DFT results

| Formula | Space group | Case | Method | Remark | Result | experimental value |
|---|---|---|---|---|---|---|
| RbSe2 | #139 | - | PBE+D3 | - | volume 36.5 Å³ per atom | - |
| Ta3HfC4 | #123 | - | r²SCAN | - | elastic constant C33 660.1 GPa; elastic constant C44 195.2 GPa; Poisson's ratio (Hill average) 0.213; longitudinal speed of sound in a polycrystal 6.610 km/s; transverse speed of sound in a polycrystal 3.990 km/s; elastic Debye temperature 583.5 K | - |
| BaSrHf2O6 | #225 | - | B3LYP | - | calculated band gap 5.66 eV | - |
| B3AlN4 | #156 | - | r²SCANh | - | calculated smallest direct gap 6.366 eV | - |
| Cs2TlBiBr6 | #14 | temperature: 300, bands: hse06, carriers: holes, doping: 19 | derived from HSE06 and from r²SCAN's bands fitted to HSE06's (with spin-orbit coupling) | - | calculated band gap with spin-orbit coupling 1.45 eV | - |
| NaLi2NbO4 | #121 | - | HSE | - | calculated least direct gap 6.75 eV; density 3.30 g/cm³; energy above competing phases 31 meV/atom | - |
| Ba3Y2Fe3O12 | #1 | - | r²SCAN+U | - | density 5.62 g/cm³; energy above competing phases 71 meV/atom | - |
| NaBa3N | #194 | - | r²SCAN+rVV10, for the best-conducting or the mean polarisation | - | energy of the lowest plasmon for the best-conducting or the mean polarisation 6.89 eV | - |
| CaPbLa2I4 | #44 | - | r²SCAN | - | energy of formation -1.45 eV per atom | - |
| Sr2Cu3O4Cl2 | #139 | - | r²SCAN+rVV10 | the magnetic order is undecided | largest atomic moment 0.66 μB; magnetisation 0.06 T; lead of parallel spins over the best other order -58 meV per magnetic atom | ordered moment = 0.4 μB (single crystal, for Cu, 10 K, neutron diffraction) |
| demicheleite-(Br) (BiSBr) | #62 | - | optB86b-vdW | - | net moment 0.00 μB per atom | - |
| rock-salt PbSe | Fm-3m | +2.25% biaxial strain in the (001) plane | GGA-PBEsol | doubtful: the gap is so narrow that the bands may be inverted | hole mass (harmonic mean over directions) 0.112 m_e | unstrained PbSe (Fm-3m): hole mass = 0.34 m_e (weighted average) |
| SrSi2 | P6/mmm | - | MACE-MPA-0 (machine-learned potential) | - | bulk modulus 49 GPa | SrSi2 (SrSi2 type, P4332): bulk modulus = 50.3 GPa |
| TmAu3 | #194 | - | GGA-PBE | 4f moments left out | net moment 0.00 μB per atom | - |
| YMgPt | P-62m | - | r²SCAN | - | density 8.04 g/cm³; energy above competing phases 7 meV/atom; cohesive energy 4.85 eV/atom; states at Fermi level 0.78 per eV per atom | - |
| cubic Li2S | - | +4.5% shear strain between [110] and [001] | GGA-PBE | - | lowest optical phonon at the zone centre (negative if imaginary) 295.8 cm⁻¹ | - |
| Sb | #12 | Sn substitutional, under -1% of biaxial strain in the (10-10) plane, 12.5% Sn | GGA-PBE | doubtful | density of states within about 0.4 eV of the Fermi level 0.349 states/eV per atom | - |
| Ba2CdAs2 | #36 | - | HSE | - | volume 32.8 Å³ per atom | volume = 32.18 Å³/atom (150 K, diffraction) |
| BaAlGe | #194 | - | r²SCAN+rVV10 | - | energy of formation -0.59 eV per atom | - |
| V2O5 | P212121 | - | r²SCAN | - | net moment 0.00 μB per atom | - |
| InSn2Br5 | #140 | - | optB86b-vdW | - | energy of formation -0.79 eV per atom | - |
| K3SbS4 | #217 | - | at 0 K, r²SCAN+rVV10 | - | largest clamped Pockels coefficient r 3.01 pm/V; clamped n³r in the best direction 22.4 pm/V; largest clamped n³r over the permittivity along the field 3.04 pm/V | - |
| Cu2RhAg | #156 | - | r²SCAN | - | density of states within about 0.2 eV of the Fermi level 0.701 states/eV per atom; mean Fermi velocity 4.225 10⁵ m/s; shear modulus (Hill average) 54.73 GPa; Young's modulus (Hill average) 147.8 GPa; elastic constant C11 263.4 GPa; elastic constant C12 141.6 GPa | - |
| K2Li2TeS | Imma | - | GGA-PBEsol | - | bulk modulus 22 GPa | - |